First-principles data

Compound	Space group	System	Functional	Remark	Result	experiment
Ba3Co on amorphous HfO2	-	-	r2SCAN with HSE06 band edges	a learned potential made the glass; doubtful	Schottky barrier Φ_p 4.585 eV	-
cubic GaAs (110) with a monoclinic Nb2Se (100) overlayer	-	-	r2SCAN+rVV10 with HSE06 band edges	this method failed a lab check: a barrier's change between two metals on one substrate	Schottky barrier Φ_n 0.778 eV; Schottky barrier Φ_p 0.528 eV	-
K4CdAs2	R-3m, no. 166	-	HSE06	-	cell volume per atom 39.1 Å³/atom	volume 38.42 Å³/atom (diffraction)
LiCa7Ge3H3	Pnma, no. 62	B at the Ge position, 4c position, (x, y, z) = (0.39, 0.25, 0.42)	r2SCAN with HSE06 band edges	-	ZPL energy for hole capture by the -1 charge state 0.72 eV; reorganization energy for hole capture by the q = -1 defect 0.18 eV; mean phonon energy ħω for hole capture at q = -1 38 meV; lower limit on the Huang–Rhys factor for hole capture by a center of charge -1 4.8; classical barrier for nonradiative hole capture in charge state -1 0.40 eV; luminescence peak if a centre of charge -1 captures a hole radiatively 0.54 eV	-
Na2Cr2TaSe6	C2/m	-	r2SCAN	-	a-axis electron effective mass 0.71 m0; electron effective mass along [010] 3.8 m0; effective mass of electrons along the ab-plane normal 9.4 m0	-
Ba3Si4P6	P21/m	(011) surface, ending in 2 Ba over Si	r2SCAN	-	mean in-plane tensile surface stress 0.1 N/m	-
ScMnRu2C	P4/mmm, no. 123	-	r2SCAN	-	product of resistivity and electron mean free path along the least favourable axis 19.9 ×10⁻¹⁶ Ω m²	-
ordered BeGe0.5Si0.5As2	I-4, no. 82	-	r2SCAN	-	max. EO coefficient r_ij 1.43 pm/V; largest product of the cubed refractive index and the Pockels coefficient 48.1 pm/V; highest n³r normalized by the relative permittivity in the field direction 4.19 pm/V	-
LaAs2P3	P2_1/m, no. 11	La monovacancy, in the growth environment that most promotes this defect	r2SCAN with HSE06 band edges	-	formation energy (charge 0, Fermi level at VBM) 1.70 eV; formation energy (charge -1, Fermi level at VBM) 1.72 eV; formation energy (charge -2, Fermi level at VBM) 1.80 eV	-
MgAl2Te4	I-4, no. 82	-	HSE06	-	theoretical E_g 2.94 eV	-
Ba4CuGa4	P4_2/nmc, no. 137	-	r2SCAN	-	total magnetic moment per atom 0.10 μB per atom	-
Ga2Te5	C2/m, no. 12	-	rVV10	-	CBM effective mass 0.41 m0	-
C15H13Cl2NO2	P-1, no. 2	-	r2SCAN+rVV10 shifted to the HSE06 gap	-	E_onset (direct absorption, α = 1/μm) 4.07 eV; theoretical onset energy in excess of the band gap E_g 0.08 eV; E_onset (direct absorption, α = 10/μm) 4.26 eV; direct-transition absorption coefficient α(589 nm) 0.00 per μm; ideal PCE at 0.5 μm absorber thickness (direct transitions only) 0.0 %	-
zinc-blende Si0.5Ge0.5	F-43m, no. 216	H interstitial defect next to P at the Ge position, ordered alloy phase	r2SCAN	at or just beyond a band edge in HSE06	transition level ε(2+/0) measured from the VBM -0.25 eV	-
YLuNb2O8	P-1	2 + 2 superlattice	HSE06	-	average nearest-neighbor distance around Lu (CN = 8) 2.334 angstrom	-
Ba4Y2Cu5FeO14	Cmmm, no. 65	-	r2SCAN	-	G-modulus 65 GPa; Young's modulus (Y) 165 GPa	-
CoCu2Al2	Imm2	-	PET-OMat-S (machine-learned potential)	-	shear modulus (VRH average) 60.01 GPa; isotropic Young's modulus in the Voigt–Reuss–Hill (VRH) scheme 155.8 GPa; ν_VRH 0.298; v_L (polycrystal) 5.763 km s⁻¹; v_t (polycrystal) 3.090 km s⁻¹; θ_D^el 440.5 K	-
Bi4V2O11	P1, no. 1	-	r2SCAN	-	theoretical minimum direct band gap 3.24 eV; theoretical E_g (with SOC) 2.89 eV	-
Ba4Cr2TaS9	P321, no. 150	-	r2SCAN	-	energy above hull (E_hull) 0.0 meV atom⁻¹; cohesive energy 4.92 eV per atom; D_calc 4.82 g/cc; DFT+SOC formation energy -1.815 eV per atom	-
cubic GeTe (111) covered by rhombohedral InSe (0001)	-	-	r2SCAN+rVV10 with HSE06 band edges	-	valence band discontinuity ΔE_v (positive if higher in InSe) -1.18 eV; conduction band discontinuity ΔE_c (positive if higher in InSe) -0.33 eV	-
Ca2HgAs2	Cmc2_1, no. 36	-	r2SCAN+rVV10	-	D_calc 5.74 g/cc; energy above the convex hull of competing phases 0 meV atom⁻¹; cohesive energy 3.29 eV per atom	-
CoTi2O5	C2/c, no. 15	-	r2SCAN+U	-	CBM effective mass 4.30 m0	-
hexagonal Na3As (0001) covered by tetragonal Cu2CdGeTe4 (001)	-	-	r2SCAN+rVV10 with HSE06 band edges	-	valence band discontinuity ΔE_v (positive if higher in Cu2CdGeTe4) -0.0286 eV; conduction band discontinuity ΔE_c (positive if higher in Cu2CdGeTe4) -0.220 eV	-
Ni8Ga2Si	C2/m, no. 12	-	r2SCAN	-	bulk modulus 207 GPa	-
Cu5Zn3	Cmmm, no. 65	-	r2SCAN	-	color coordinate L* 89; colour parameter a* 10; b* coordinate in CIELAB colour space 26; metric chroma C*_ab 28	-
Ti2W8Se13S16	P-1, no. 2	-	r2SCAN+rVV10	-	G-modulus 19 GPa; Young's modulus (Y) 50 GPa	-
BaAgScTe3	Cmcm	-	r2SCAN+rVV10	-	vibrational Helmholtz free energy at 50 K 17 meV atom⁻¹; vibrational Helmholtz free energy at 100 K 10 meV atom⁻¹; vibrational Helmholtz free energy at 200 K -20 meV atom⁻¹; vibrational Helmholtz free energy at 298 K -62 meV atom⁻¹; vibrational Helmholtz free energy at 600 K -235 meV atom⁻¹; vibrational Helmholtz free energy at 1000 K -524 meV atom⁻¹	-
La6BiAsO12	R-3, no. 148	-	r2SCAN+D3(BJ)-ATM	-	cell volume per atom 17.2 Å³/atom	-
Pb	Im-3m	-	r2SCAN	elastically unstable	stiffness matrix element C11 27.6 GPa; stiffness matrix element C12 52.3 GPa; stiffness matrix element C44 17.0 GPa	-
Fr2NbOF5	I4mm, no. 107	uniaxial strain ε = -3% along [100]	HSE06	-	theoretical E_g (direct) 6.274 eV	-
ordered Mg0.5Hg0.25Zn0.25Te	I-42m, no. 121	-	PBEsol	-	CBM effective mass 0.10 m0	-
Y3Co11B4	P6/mmm, no. 191	(10-11) surface, outermost layer Co, subsurface YCo3B	r2SCAN	-	work function 3.99 eV	-